First-principles data

## Cs2Si2S5 [C2/c, No. 15]
r2SCAN+rVV10 results
theoretical direct band gap: 3.73 eV

## ThAsH [P-6m2]
HSE06 hybrid DFT results
theoretical direct band gap: 0.85 eV

## CrPdSbO6 [P42nm, No. 102]
r2SCAN+U results
theoretical direct band gap: 0.82 eV

## NaPaSe2S [Cmcm]
HSE06 hybrid DFT results
theoretical direct band gap: 2.31 eV
theoretical Eg (with SOC): 2.05 eV
theoretical lowest direct bandgap including spin-orbit interaction: 2.12 eV

## Cr2AgRb3O8 [P-3m1, No. 164]
HSE06 hybrid DFT results
theoretical direct band gap: 3.94 eV
theoretical Eg (with SOC): 3.84 eV

## VAgCs2S4 [Fddd, No. 70]
HSE06+D3 results
theoretical direct band gap: 2.65 eV

## Cr2SeS2 [Immm, No. 71]
HSE06 hybrid DFT results
theoretical direct band gap: 1.44 eV

## Cr2CoGeO6 [R3, No. 146]
HSE06 hybrid DFT results
theoretical direct band gap: 4.00 eV

## MnCaO2Cl [C2/m, No. 12]
r2SCAN+U results
theoretical direct band gap: 1.62 eV

## Ni5O8 [C2/m, No. 12]
r2SCAN+U results
theoretical direct band gap: 1.30 eV

## FeTl3Cl5 [I422, No. 97]
HSE06 hybrid DFT results
theoretical direct band gap: 3.41 eV
theoretical Eg (with SOC): 3.31 eV

## Sr2NiPdO5 [Cmc21]
HSE06 hybrid DFT results
theoretical direct band gap: 1.51 eV

## Au3Sb2F18 [P21/c, No. 14]
HSE06 hybrid DFT results
theoretical direct band gap: 2.69 eV
theoretical Eg (with SOC): 2.52 eV

## rhombohedral MnCoLa2O6
HSE06 hybrid DFT results
theoretical direct band gap: 3.01 eV

## Ag5SbSe4 [Cmc21, No. 36]
r2SCAN meta-GGA results
theoretical direct band gap: 0.46 eV
theoretical Eg (with SOC): 0.45 eV

## CuSrBaO3 [Imm2, No. 44]
r2SCAN meta-GGA results
theoretical direct band gap: 1.11 eV

## Co3Sr3N5 [P-1, No. 2]
HSE06 hybrid DFT results
theoretical direct band gap: 1.52 eV

## SnSe [P213]
vdW-DF3-opt2 results
theoretical direct band gap: 0.73 eV
lab value: SnSe (orthorhombic, Pnma): smallest direct gap = 1.2 eV (300 K)

## W2Ag2O7 [P-1, No. 2]
HSE06 hybrid DFT results
theoretical direct band gap: 2.87 eV

## Cu3PdO6 [P2/m]
HSE06 hybrid DFT results
theoretical direct band gap: 1.17 eV

## HgLi2GeTe4 [I-42m, No. 121]
HSE06 hybrid DFT results
theoretical direct band gap: 1.25 eV

## LaCrF7 [P21/c]
HSE06 hybrid DFT results
theoretical direct band gap: 3.16 eV

## CrRbF6 [R-3, No. 148]
HSE06 hybrid DFT results
theoretical direct band gap: 2.85 eV

## AlSc3C3 [Pnma, No. 62]
HSE06 hybrid DFT results
theoretical direct band gap: 0.66 eV
theoretical Eg (with SOC): 0.64 eV
theoretical lowest direct bandgap including spin-orbit interaction: 0.66 eV

## PuKF4 [P4/mmm, No. 123]
HSE06 hybrid DFT results
theoretical direct band gap: 3.65 eV

## ScCa2NaTe4 [P2/m, No. 10]
HSE06 hybrid DFT results
theoretical direct band gap: 1.20 eV
theoretical Eg (with SOC): 0.92 eV
theoretical lowest direct bandgap including spin-orbit interaction: 0.92 eV

## PaSm2K2Se6 [C2/m, No. 12]
HSE06 hybrid DFT results
remark: 4f levels left out
theoretical direct band gap: 2.03 eV

## InAgSeS [Cc, No. 9]
HSE06 hybrid DFT results
theoretical direct band gap: 1.22 eV

## Dy2Pb2O7 [Fd-3m, No. 227]
HSE06 hybrid DFT results
remark: 4f levels left out
theoretical direct band gap: 2.29 eV
theoretical Eg (with SOC): 2.25 eV

## Ba6P2N [P21/c, No. 14]
HSE06 hybrid DFT results
theoretical direct band gap: 0.30 eV

## TlSrSmBr6 [P-31c]
HSE06 hybrid DFT results
remark: 4f levels left out
theoretical direct band gap: 4.66 eV
theoretical Eg (with SOC): 4.30 eV
theoretical lowest direct bandgap including spin-orbit interaction: 4.40 eV

## ThOS [P4/nmm, No. 129]
HSE06 hybrid DFT results
theoretical direct band gap: 2.05 eV
theoretical Eg (with SOC): 1.91 eV
theoretical lowest direct bandgap including spin-orbit interaction: 1.91 eV
lab value: optical gap = 2.22 eV (at an unstated temperature, by optical absorption, on a single crystal), band gap = 2.22 eV (single crystal, single-crystal optical absorption)